Calculated properties

PBEsol predicts that Nb₃TaC₄ [Pm3̄m] has a bulk modulus of 328 GPa.
GFN1-xTB (tight binding) predicts that marshite (copper monoiodide) has a bulk modulus of 53 GPa. When it is measured, the bulk modulus is 35.5 GPa.
PET-OMAD-S (machine-learned potential) gives rhombohedral lanthanum oxide fluoride a bulk modulus of 111 GPa.
PBE gives Ir₃Nb [Pm3̄m] a bulk modulus of 316 GPa.
PBEsol predicts that antifluorite dimagnesium germanide has a bulk modulus of 53 GPa. In experiments on Mg2Ge (Fm-3m), the bulk modulus is 54.6 GPa (single crystal, from measured single-crystal elastic constants).
r2SCAN predicts that Ni₄MgGd [F4̄3m] has a bulk modulus of 131 GPa.
PBEsol gives ZrTaSi2 [R-3m] a bulk modulus of 143 GPa.
r2SCAN gives SnCsIO₆ [Imma] a bulk modulus of 107 GPa.
PET-OMAD-S (machine-learned potential) gives carborundum [P6̄m2] a bulk modulus of 192 GPa. In the lab, SiC (phase not stated) shows a bulk modulus of 213 GPa (ceramic).
PBEsol gives MgGeO₂ [R3̄m] a bulk modulus of 137 GPa.
PET-OMAD-S (machine-learned potential) predicts that zircon-type lutetium vanadate (at 6 GPa) has a bulk modulus of 171 GPa. In the lab, LuVO4 (I41/amd) shows a bulk modulus of 147 GPa (powder, high-pressure X-ray diffraction in methanol-ethanol).
PET-OMAD-S (machine-learned potential) gives lithium hexafluoroarsenate(V) [R3̄] a bulk modulus of 16 GPa.